Simulation summary

TiV2C2 (Immm) | MS-B86bl | ΔEf: -0.67 eV per atom
FeNi3Ag (Cmcm) | PET-OMat-S (machine-learned potential) | ΔEf: 0.16 eV per atom
alpha-vanadium pentoxide (Pmmn) | LAK | ΔEf: -2.52 eV per atom [experiment: formation enthalpy -1550 kJ/mol, or -2.295 eV/atom (298 K, Kubaschewski thermochemical tables)]
BaCrIO6 (P312) | r2SCAN | ΔEf: -1.72 eV per atom
Mn2IrCo2PdAl2 (Imma) | SevenNet-l3i5 (machine-learned potential) | ΔEf: -0.42 eV per atom
K2WMo2ReO12 (P4/mmm) | r2SCAN | ΔEf: -2.14 eV per atom
MnIn2SbO8 (Cmmm) | r²SCAN+U | ΔEf: -1.64 eV per atom
YRu2AsSi (I4mm) | HSE06 (remark: doubtful: it includes the strain energy of another functional's geometry) | ΔEf: -1.07 eV per atom
Cs2Fe2P3O8F7 (Aea2) | r²SCAN+U | ΔEf: -2.61 eV per atom
rhombohedral barium titanate (R3m) | r2SCAN | ΔEf: -3.41 eV per atom [experiment: BaTiO3 (P4mm): formation enthalpy -1647 kJ/mol (298 K)]
CrS2 (R-3m) | r²SCAN+rVV10 | ΔEf: -0.73 eV per atom
W4MnSi2 (Cmmm) | r2SCAN | ΔEf: -0.08 eV per atom
Ba8SbP3Br4 (R-3m) | r²SCAN+rVV10 | ΔEf: -1.82 eV per atom
TaFeRhZn (F-43m) | r2SCAN | ΔEf: -0.27 eV per atom
CeCo2Ge2 (I4/mmm), NM calculation | r2SCAN | ΔEf: -0.48 eV per atom
C5H5Cl2N3 (Iba2) | r²SCAN+rVV10 | ΔEf: -0.17 eV per atom
CaPd2In2 (P21/m) | r2SCAN | ΔEf: -0.67 eV per atom